cubic aluminum nitride (F-43m)
functional: HSE06
calculated band gap: 4.56 eV
observed: band gap = 5.4 eV (zincblende, 298 K)

TaMo3Ni2 (Fmm2)
functional: HSE06
calculated band gap: 0.00 eV

silicon monotelluride (SiTe) (Cmc2_1), nanosheet, 1 layer thick
functional: HSE06+D3
calculated band gap: 1.18 eV
observed: bulk SiTe (amorphous): optical gap = 1.24 eV (mobility edge to mobility edge transition, pump-probe reflectivity)

HfCaO (Cmcm)
functional: r2SCAN
calculated band gap: 0.00 eV

Bi2Te2Se (P21/m)
functional: HSE06
calculated band gap: 0.61 eV
observed: Bi2Te2Se (R-3m): band gap = 0.29 eV (maximum of Bi2Te3-Bi2Se3 alloy series, near this composition)

zinc telluride (ZnTe) (R-3m), nanosheet, number of layers: 3
functional: HISS
calculated band gap: 2.12 eV
observed: bulk ZnTe (F-43m): band gap = 2.26 eV (298 K)

GeIBr2 (C2/m), at a pressure of 6 GPa
functional: rVV10
calculated band gap: 1.17 eV

NbTiYO6 (P2_1/c)
functional: HSE06
calculated band gap: 4.95 eV

dzharkenite (iron diselenide)
functional: HSE06
calculated band gap: 1.58 eV
observed: FeSe2 (orthorhombic, Pnnm): band gap = 1.0 eV

AlScY2O6 (R-3)
functional: QSGW
calculated band gap: 7.56 eV

Ti2Np2O5S2 (I4/mmm)
functional: r2SCAN
calculated band gap: 0.07 eV

Mo2CaO4 (Fd-3m)
functional: r2SCAN+U
calculated band gap: 3.03 eV

Ga5InTe3Se3 (Cm)
functional: r2SCAN+D3(BJ)
calculated band gap: 1.32 eV

NiTcBr6 (P-31m)
functional: HSE06
calculated band gap: 2.46 eV

NiPS3 (C2/m)
functional: HSE06
calculated band gap: 3.05 eV
observed: band gap = 1.6 eV (monoclinic, approximate)

Na2KAsO4 (I-42m)
functional: r2SCAN
calculated band gap: 4.40 eV

Zn6Y5Ca (Cmmm)
functional: r2SCAN
calculated band gap: 0.00 eV

GaSiAsSe (R3m)
functional: r2SCAN
calculated band gap: 1.33 eV

ZrGeTe4 (Cmc2_1)
functional: GW (G0W0@r2SCAN)
calculated band gap: 0.78 eV
observed: optical gap = 0.5 eV (roughly, an indirect gap, at room temperature, from a Tauc plot, on bulk flakes)

C8H11Cl3CuN4O3 (P-1)
functional: r2SCAN+rVV10
calculated band gap: 1.39 eV

LiBaB9O15 (R-3c), on the r2SCAN structure
functional: G0W0@r2SCAN
calculated band gap: 9.02 eV

beryllium diphosphide (BeP2) (P4_2/ncm)
functional: HSE06
calculated band gap: 0.22 eV

WO3 (P2/c)
functional: DD-r2SCANH with spin-orbit coupling
calculated band gap: 3.57 eV
observed: WO3 (P21/c): band gap = 2.7 eV

Zr2HfC2 (Immm)
functional: AM05
calculated band gap: 0.00 eV

Mo2MgO6 (P2_1/c)
functional: HSE06
calculated band gap: 1.06 eV

BiSr2SbO6 (R-3)
functional: HISS
calculated band gap: 4.05 eV

ordered Hf1.5Zr0.5Sn (P-4m2), ε_biax = -1.5% in the (001) plane, all other strains zero
functional: PBEsol
calculated band gap: 0.00 eV

C10H23NOZn (P-1)
functional: HSE06
calculated band gap: 5.31 eV

SrMgAl4 (P6/mmm)
functional: rSCAN
calculated band gap: 0.00 eV

SnIrRuMn (F-43m)
functional: HSE06
calculated band gap: 0.00 eV

PtK2I4Cl2 (C2/m)
functional: r2SCAN+rVV10
calculated band gap: 0.70 eV

Hf4BaSe8 (R-3m)
functional: HSE06
calculated band gap: 0.00 eV